DFT results

According to a Pourbaix diagram (r2SCAN+U, with tabulated energies of ions and oxides), Ni$_{12}$Fe$_{11}$TiO$_{32}$ (R$\bar{3}$m) has a maximum fraction of atoms other than O and H dissolved or released as gas at pH 14 between 0.6 and 1.5 V of 27 %, a Pilling–Bedworth ratio for the O-containing solids formed at the material's least stable point from 0.6 to 1.5 V at pH 14 of 0.8 and a max. ΔG$_{pbx}$ (pH 14, 0.6 to 1.5 V) of 0.05 eV/atom.